Computed values

PtGeSe(010) (Pca21)/ZnGa2Te4(100) (I-4) was studied in r2SCAN+rVV10, where its work of separation equals 0.466 J/m², its shortest distance across equals 2.70 Å and its interface dipole equals 0.601 eV.
Within r2SCAN+rVV10, orthorhombic BaTeS3 [Pnma] is found to have a mean on site force constant (Ba) of 47 N/m, a mean on site force constant (Te) of 222 N/m and a mean on site force constant (S) of 93 N/m.
Within DFT (r2SCAN), orthorhombic Pb2Zn3SeTe4 [Immm] (same cell size and shape as Pb2Cd3SeTe4) is found to have a mean distance to the nearest neighbour of 2.873 Å and a mean distance from the Zn site to its 6 nearest neighbours of 3.068 Å.
Within DFT (r2SCAN), monoclinic AlRuO4 [P21/c] (evaluated at temperature T = 600 K) is found to have a lattice thermal conductivity within one 100 nm grain (a) of 7.4 W/(m K), a lattice thermal conductivity within one 100 nm grain (b) of 7.4 W/(m K) and a lattice thermal conductivity within one 100 nm grain (c) of 9.0 W/(m K).
Within r2SCAN+rVV10, orthorhombic ScPt2In2 [Pmmn] is found to have an elongation of the equilibrium shape of 1, a flatness of the equilibrium shape of 1.01, a mean surface energy of the equilibrium shape of 1.38 J/m², a formation energy of a 5 nm particle of -0.657 eV per atom and a sphericity of the equilibrium shape of 0.95.
Within r2SCAN+U, ZnNiAlO4 [C2/c] is found to have a mean Bader charge (Zn) of 1.35 e, a mean Bader charge (Ni) of 1.45 e, a mean Bader charge (Al) of 2.58 e and a mean Bader charge (O) of -1.35 e.
Within DFT (r2SCAN), rhombohedral Ag8TeCl6 [R-3] is found to have a volume of 23 Å³/atom.
monoclinic Hf2ZrNi4As4 [Pm] was studied in DFT (r2SCAN), where its volume equals 16 Å³/atom.
monolayer α-In2Se3 (tetrahedral In down) on Ag(111) was studied in r2SCAN+rVV10 with HSE06 band edges (remark: this method failed a lab check: a barrier's change between two contacts, against spectra), where its electron barrier equals 0.168 eV and its hole barrier equals 1.37 eV.
monoclinic Rb3KCu2As2 [Pm] (same cell size and shape as Rb3KCu2P2) was studied in AM05, where its computed band gap equals 1.1 eV.
Within DFT (r2SCAN), orthorhombic TlAg6O8(NO3) [Fmm2] is found to have a nearest neighbours (N–O) of 1.25 Å, a nearest neighbours (Ag–O) of 2.06 Å and a nearest neighbours (Tl–O) of 2.42 Å.
orthorhombic NbRu [Pmmn] was studied in WC, where its density of states within about 0.2 eV of the Fermi level equals 1.317 states/eV per atom and its mean Fermi velocity equals 3.585 10⁵ m/s.
Within r2SCAN+U shifted to the HSE06 gap, orthorhombic CaMnO2 [Pmmn] is found to have an onset of direct absorption at 1 per μm of 4.53 eV, a computed onset above band gap of 0.74 eV, an onset of direct absorption at 10 per μm of 5.28 eV, a direct absorption at 589 nm of 0.00 per μm and an efficiency of an ideal solar cell 0.5 μm thick by direct absorption of 0.0 %.
Within DFT (r2SCAN), tetragonal Fe4Ni15Zn [P4/mmm] is found to have a nearest neighbours (Fe–Ni) of 2.45 Å, a nearest neighbours (Ni–Ni) of 2.47 Å and a nearest neighbours (Ni–Zn) of 2.49 Å.
Within r2SCAN+rVV10 shifted to the HSE06 gap, Cs2RbBi [P63/mmc] is found to have a refractive index at 589 nm (across c) of 1.64 and a refractive index at 589 nm (along c) of 2.58.
Mg2LaZn2 [I4/mmm] was studied in vdW-DF2, where its energy of formation equals -0.4 eV/atom.
Within EAM (force field), rhombohedral Pt3Cu5 [R-3m] (remark: without LO-TO splitting) is found to have a top optical phonon of 259 cm-1.
monoclinic La4Rh2Ag [Cc] was studied in DFT (r2SCAN), where its energy of formation equals -0.6 eV/atom.
Within r2SCAN and HSE06, AgTiMoO6 [P1] (remark: signs depend on the cell's orientation) is found to have a piezoelectric strain coefficient (d11) of 0.4 pC/N, a piezoelectric strain coefficient (d12) of -1.1 pC/N, a piezoelectric strain coefficient (d13) of -0.3 pC/N, a piezoelectric strain coefficient (d14) of 0.1 pC/N, a piezoelectric strain coefficient (d15) of -4.7 pC/N and a piezoelectric strain coefficient (d16) of -3.0 pC/N.
Within DFT (r2SCAN), trigonal Ni2CuZn6 [P-3m1] is found to have a resistivity times mean free path along worst axis of 8.24 ×10⁻¹⁶ Ω m².
MgMnTe2 [R3m] was studied in r2SCAN+rVV10 shifted to the HSE06 gap, where its refractive index at 589 nm (across c) equals 2.48 and its refractive index at 589 nm (along c) equals 2.46.
Within DFT (r2SCAN), Co2Ge [P4/nmm] is found to have a log moment slope with log volume of 2.15 and a hydrostatic bulk modulus of 150 GPa.
rhombohedral SrGa2B2O7 [R32] was studied in MACE-MPA-0 (machine-learned potential), where its volume equals 15 Å³/atom. As measured, SrGa2B2O7 (Cmcm) has a volume of 11.67 Å³/atom (diffraction).
Within rev-vdW-DF2, trigonal Ti3SSe3Te2 [P3m1] (same cell size and shape as Zr3SSe3Te2) is found to have a density of states within about 0.2 eV of the Fermi level of 0.508 states/eV per atom.